Simulation summary

- cubic cadmium difluoride: DFT (PBEsol) density 6.428 g/cm³, mean distance to the nearest neighbour 2.328 Å, lattice constant a 5.377 Å, mean distance from the Cd site to its 8 nearest neighbours 2.328 Å [observed: density = 6.382 g/cm³ (293 K, given as specific gravity), a = 5.4 Å (fluorite, 298 K)]
- vacancy-ordered double perovskite Cs2SnCl6 [Fm-3m], +1% biaxial strain in the (001) plane, other dimensions held: GLLB-SC theoretical band gap 5.11 eV [observed: unstrained Cs2SnCl6 (Fm-3m): optical gap = 4.53 eV (powder, diffuse reflectance)]
- TiVRu2 [#225]: r2SCAN meta-GGA largest atomic moment 0.67 μB, magnetisation 0.00 T, size of the spin polarisation at Fermi level 0.0 %, lead of parallel spins over the best other order -12 meV per magnetic atom
- Fe2WO6 [#139]: DFT (PBE) largest atomic moment 3.17 μB, magnetisation 0.00 T, lead of parallel spins over the best other order -581 meV per magnetic atom